BiCa2SbO6 in C2/m, at the lattice parameters of Ba2BiSbO6 | HSE06@PBE | computed E_g^dir 3.548 eV
ordered In0.8Ga0.2As in Imm2, -2% strain applied along the [100] axis | HSE06 | computed E_g^dir 0.446 eV; vs measured: In0.8Ga0.2As (alloy, zinc blende, F-43m): band gap = 0.56 eV (film, 77 K, photoluminescence)
NaKO in R3m | HSE06 | computed E_g^dir 2.961 eV
ZnGaInO4 in R3m, -1% (10-10) biaxial strain | PBEsol | computed E_g^dir 1.229 eV; vs measured: unstrained ZnGaInO4 (R-3m): band gap = 3.5 eV (single crystal)
ordered Hf0.25Zr0.75O2 in P1, +1.5% (001) biaxial strain | HSE06@PBE | computed E_g^dir 6.021 eV
BaSnHf2O6 in Pmm2 | HSE06@PBE | computed E_g^dir 4.226 eV
Ag2PAsO6 in P-1 | HISS | computed E_g^dir 3.359 eV
In2P2S2Te5Se in P1 | HSE06 | computed E_g^dir 1.427 eV
TiGeO4 in I-4m2 | HSE06 | computed E_g^dir 4.343 eV
antiperovskite SnCa3O in Pm-3m, +0.75% (111) biaxial strain | HSE06 | computed E_g^dir 0.407 eV | E_strain 1.153 meV atom⁻¹ | average in-plane stress (tensile positive) 1.076 GPa
ordered In0.8Al0.2N in Cm, -1% (001) biaxial strain | HSE06 | computed E_g^dir 1.116 eV
AuSbSe2 in R-3m, at the lattice parameters of AuIrSe2 | HSE06 | computed E_g^dir 1.226 eV
Rb2TeBr2Cl2I2 in C2/m, -3% strain applied along the [010] axis | rVV10 | computed E_g^dir 2.165 eV
Sn2Fe3Nb2 in R3m, at the lattice parameters of Nb2Ru3Sn2 | HSE06 | computed E_g^dir 1.231 eV
Ga2S3 in C2/m | HSE06+D3(BJ) | computed E_g^dir 2.557 eV; vs measured: Ga2S3 (Cc): band gap = 3.2 eV
InB4N5 in Imm2 | LDA | computed E_g^dir 2.135 eV